According to PBE, HfNbCN in P3m1, trigonal has a V/N of 11.5 Å³ per atom. At the PBEsol+D3 level, Ga3P2Sb in I-4m2, tetragonal shows a V/N of 22.7 Å³ per atom. According to PET-OMat-S (machine-learned potential), cubic Rb2S has a V/N of 40.1 Å³ per atom. In experiments on Rb2S (Fm-3m), the volume is 37.31 Å³/atom (diffraction). According to PBE, AlN (+4.5% biaxial strain parallel to (0001)) has a V/N of 11.3 Å³ per atom. As measured, unstrained AlN (P63mc) has a volume of 10.43 Å³/atom (diffraction). At the PBE+D3(BJ) level, antifluorite Na2Se (-0.5% biaxial strain parallel to (111)) shows a V/N of 24.9 Å³ per atom. Measurements on unstrained Na2Se (Fm-3m) find a volume of 26.31 Å³/atom (diffraction). According to r²SCANh, Y2O2Se in P-3m1, trigonal has a V/N of 17.2 Å³ per atom. According to optB88-vdW, KBa in Pm-3m, cubic has a V/N of 65.1 Å³ per atom. At the r2SCAN level, AuIr2S4 in P2/m shows a V/N of 21.6 Å³ per atom. According to PET-OMat-S (machine-learned potential), Ti2CoSi in F-43m has a V/N of 13.6 Å³ per atom. According to r2SCAN, CdSn2Se3 in P-3m1 has a V/N of 25.9 Å³ per atom. At the r2SCAN level, LiTiCu4 in F-43m, cubic shows a V/N of 13.0 Å³ per atom. According to PET-OMat-S (machine-learned potential), AlB2-type VB2 in P6/mmm, hexagonal has a V/N of 7.9 Å³ per atom. In the lab, it shows a volume of 7.82 Å³/atom (diffraction). At the PBE level, HfRuPdSi2 in I-4m2 shows a V/N of 15.6 Å³ per atom. At the PET-OMat-S (machine-learned potential) level, KCuTe in P4/nmm shows a V/N of 27.6 Å³ per atom. As measured, KCuTe (P63/mmc) has a volume of 28.57 Å³/atom (diffraction). According to r²SCAN+rVV10, Ba3WO5Cl2 in Imm2 has a V/N of 19.9 Å³ per atom. According to r²SCAN+rVV10, Sc2ClF5 in Amm2 has a V/N of 18.9 Å³ per atom. At the r2SCAN level, SrAg5 in P6/mmm, hexagonal shows a V/N of 21.6 Å³ per atom. Experiment gives SrAg5 (P6/mmm) a volume of 21.47 Å³/atom (diffraction). At the r2SCAN level, RbVO2(OH)2 in Fdd2, orthorhombic shows a V/N of 14.7 Å³ per atom. According to PBE+D3, ordered Ga0.5Al0.5N in P3m1, trigonal (+2% biaxial strain parallel to (11-20)) has a V/N of 11.4 Å³ per atom. According to r2SCAN, Pt2Si in I4/mmm, tetragonal has a V/N of 15.4 Å³ per atom. Measurements on it find a volume of 15.49 Å³/atom (diffraction). At the PBE level, NaAgBr2 in R-3m, rhombohedral shows a V/N of 26.2 Å³ per atom. According to AM05, HfPdSi in F-43m, cubic has a V/N of 18.1 Å³ per atom. Experiment gives HfPdSi (Pnma) a volume of 16.05 Å³/atom (diffraction). According to HSE06, HgAl2O4 in Fd-3m, cubic has a V/N of 10.8 Å³ per atom. According to PBEsol, L10 PtZn in P4/mmm, tetragonal has a V/N of 14.0 Å³ per atom. In experiments on PtZn (P4/mmm), the volume is 14.40 Å³/atom (diffraction).